Calculated properties

| Formula | Space group | System | Functional | Atomic volume [A^3/atom] | lab value |
|---|---|---|---|---|---|
| chalcopyrite-type LiPN2 | - | +1% strain applied along the [100] axis | AM05 | 9 | unstrained LiPN2 (I-42d): volume 9.31 Å³/atom (diffraction) |
| CsZnScSe3 | Cmcm, No. 63 | - | DFT-r2SCAN | 28 | - |